Computed values

Task: estimate the DFT (PBE) result for Y₂RhAu (Fm3̄m).
Answer: net magnetic moment 0.00 μB per atom

Task: estimate the DFT-LDA result for Tc (Fm-3m).
Answer: volume 13.9 Å³ per atom
In the lab, Tc (P63/mmc) shows a volume of 14.30 Å³/atom (diffraction).

Task: estimate the r2SCAN meta-GGA result for CuCrO₄ (I4̄).
Answer: formation energy -1.39 eV per atom

Q: What does HSE06 hybrid DFT give for SrAlTaO5 (Cmme)?
A: The calculated least direct gap is 5.46 eV, the density is 4.99 g/cm³ and the energy above competing phases is 135 meV/atom.

Task: estimate the r2SCAN meta-GGA result for YCuSi (P6₃/mmc).
Answer: density 5.36 g/cm³ and states at Fermi level 0.42 per eV per atom

Task: estimate the DFT (PBEsol) result for α-GeTe (R3m) (under biaxial strain of +1.2% in the (0001) plane).
Answer: shear modulus (Hill average) 28.85 GPa, Young's modulus (Hill average) 70.37 GPa, elastic constant C11 100.6 GPa, elastic constant C12 16.08 GPa and elastic constant C13 24.49 GPa
In experiments on unstrained GeTe (R3m), the shear modulus is 23.4 GPa (ultrasonic pulse-echo time of flight). In experiments on unstrained GeTe (rhombohedral, R3m), the Young's modulus is 58.5 GPa (ceramic, 300 K, derived from ultrasonic sound velocities).

Q: What does DFT (PBE) give for Nb₂TiC₃ (P3̄m1)?
A: The volume is 10.9 Å³ per atom.

Q: What does r2SCAN meta-GGA give for Tc₂Al₅ (C2/m)?
A: The density is 5.46 g/cm³, the energy above competing phases is 35 meV/atom, the cohesive energy is 4.84 eV/atom and the states at Fermi level is 0.22 per eV per atom.

Q: What does DFT (PBEsol) give for cubic perovskite CsCaBr₃?
A: The mean electron effective mass is 0.33 electron masses.

Task: estimate the r2SCAN meta-GGA result for rock-salt LiCl (Fm-3m).
Answer: lattice constant a 5.091 Å, density 2.134 g/cm³, mean distance to the nearest neighbour 2.546 Å and mean distance from Cl to its 6 nearest neighbours 2.546 Å
In the lab, it shows a = 5.13 Å (rock-salt (B1), 298 K) and a density of 2.07 g/cm³ (cubic, 298 K).

Task: estimate the r2SCAN meta-GGA result for Na2AgBi (Cmcm) (temperature: 600, doping: 19).
Answer: conductivity mass with 10¹⁹ electrons per cm³ at 600 K 0.33 mₑ, complexity factor with 10¹⁹ electrons per cm³ at 600 K 1.9, peak power factor with electrons at 600 K for 10 fs along the best axis 57.0 μW/(cm K²), conductivity mass with 10¹⁹ holes per cm³ at 600 K 0.54 mₑ, complexity factor with 10¹⁹ holes per cm³ at 600 K 4.2 and peak power factor with holes at 600 K for 10 fs along the best axis 101.9 μW/(cm K²)

Task: estimate the HSE06 hybrid DFT result for Na₄SiO₄ (I4̄).
Answer: calculated band gap 3.72 eV

Q: What does r2SCAN meta-GGA give for SnRu2Se2Cl4 (C2/m)?
A: The net magnetic moment is 0.00 μB per atom.

Q: What does r2SCAN meta-GGA give for Cs₂SiN₂ (Ibam)?
A: The density is 4.57 g/cm³ and the cohesive energy is 3.74 eV/atom.

Task: estimate the r2SCAN meta-GGA result for LuY₂Tc (Pnma).
Answer: formation energy -0.07 eV per atom

Task: estimate the DD-r2SCANH with spin-orbit coupling result for Tl₂SrO₂ (R3̄m).
Answer: calculated band gap 2.78 eV